Computed values

1. hexagonal WC in P-6m2: r2SCAN mean linear expansion coefficient α at 100 K 1.3 ppm/K, mean linear expansion coefficient α at 200 K 2.6 ppm/K, mean linear expansion coefficient α at 300 K 3.6 ppm/K, mean linear expansion coefficient α at 400 K 4.1 ppm/K, mean linear expansion coefficient α at 500 K 4.5 ppm/K, mean linear expansion coefficient α at 700 K 4.8 ppm/K; vs measured: linear thermal expansion coefficient = 5.2 10⁻⁶/K (α, hexagonal, 298 to 1273 K)
2. rhombohedral Bi in R-3m: r2SCAN+rVV10 mean linear expansion coefficient α at 100 K 11.9 ppm/K, mean linear expansion coefficient α at 200 K 12.4 ppm/K, mean linear expansion coefficient α at 300 K 12.5 ppm/K, mean linear expansion coefficient α at 400 K 12.5 ppm/K, mean linear expansion coefficient α at 500 K 12.5 ppm/K, mean linear expansion coefficient α at 700 K 12.5 ppm/K; vs measured: linear thermal expansion coefficient = 14 10⁻⁶/K (293 K)
3. Sr6GaN5 in P63/mcm: r2SCAN mean linear expansion coefficient α at 100 K 7.5 ppm/K, mean linear expansion coefficient α at 200 K 10.9 ppm/K, mean linear expansion coefficient α at 300 K 12.1 ppm/K, mean linear expansion coefficient α at 400 K 12.7 ppm/K, mean linear expansion coefficient α at 500 K 13.0 ppm/K, mean linear expansion coefficient α at 700 K 13.2 ppm/K
4. Mn7Pd9 in I4/mmm: r2SCAN mean linear expansion coefficient α at 100 K 8.9 ppm/K, mean linear expansion coefficient α at 200 K 12.0 ppm/K, mean linear expansion coefficient α at 300 K 12.8 ppm/K, mean linear expansion coefficient α at 400 K 13.1 ppm/K, mean linear expansion coefficient α at 500 K 13.2 ppm/K, mean linear expansion coefficient α at 700 K 13.4 ppm/K
5. Zr3AlC2 MAX phase in P63/mmc: r2SCAN mean linear expansion coefficient α at 100 K 3.5 ppm/K, mean linear expansion coefficient α at 200 K 5.8 ppm/K, mean linear expansion coefficient α at 300 K 6.8 ppm/K, mean linear expansion coefficient α at 400 K 7.3 ppm/K, mean linear expansion coefficient α at 500 K 7.6 ppm/K, mean linear expansion coefficient α at 700 K 7.8 ppm/K; vs measured: linear thermal expansion coefficient = 9.5 10⁻⁶/K (polycrystal, along c, 298 to 673 K, variable-temperature XRD)
6. wurtzite-derived BeSiN2: r2SCAN mean linear expansion coefficient α at 1300 K 7.1 ppm/K
7. AgInS2 in R-3m: r2SCAN mean linear expansion coefficient α at 100 K 16.7 ppm/K, mean linear expansion coefficient α at 200 K 20.0 ppm/K, mean linear expansion coefficient α at 300 K 21.0 ppm/K, mean linear expansion coefficient α at 400 K 21.0 ppm/K, mean linear expansion coefficient α at 500 K 22.0 ppm/K
8. BaGe4O9 in P321: r2SCAN mean linear expansion coefficient α at 100 K 2.6 ppm/K, mean linear expansion coefficient α at 200 K 4.1 ppm/K, mean linear expansion coefficient α at 300 K 5.2 ppm/K, mean linear expansion coefficient α at 400 K 5.9 ppm/K, mean linear expansion coefficient α at 500 K 6.3 ppm/K, mean linear expansion coefficient α at 700 K 6.7 ppm/K
9. Ca5P8 in C2/m: r2SCAN mean linear expansion coefficient α at 100 K 7.0 ppm/K, mean linear expansion coefficient α at 200 K 10.9 ppm/K, mean linear expansion coefficient α at 300 K 12.1 ppm/K, mean linear expansion coefficient α at 400 K 12.7 ppm/K, mean linear expansion coefficient α at 500 K 12.9 ppm/K, mean linear expansion coefficient α at 700 K 13.1 ppm/K
10. 3R-NbS2 in R3m: r2SCAN+rVV10 mean linear expansion coefficient α at 100 K 5.2 ppm/K, mean linear expansion coefficient α at 200 K 7.7 ppm/K, mean linear expansion coefficient α at 300 K 8.5 ppm/K, mean linear expansion coefficient α at 400 K 8.7 ppm/K, mean linear expansion coefficient α at 500 K 8.8 ppm/K, mean linear expansion coefficient α at 700 K 8.8 ppm/K
11. ScAl3N4 in Cm: r2SCAN mean linear expansion coefficient α at 1300 K 5.9 ppm/K
12. W2SeS3 in P-6m2: r2SCAN+rVV10 mean linear expansion coefficient α at 100 K 4.4 ppm/K, mean linear expansion coefficient α at 200 K 6.3 ppm/K, mean linear expansion coefficient α at 300 K 7.1 ppm/K, mean linear expansion coefficient α at 400 K 7.4 ppm/K, mean linear expansion coefficient α at 500 K 7.5 ppm/K, mean linear expansion coefficient α at 700 K 7.7 ppm/K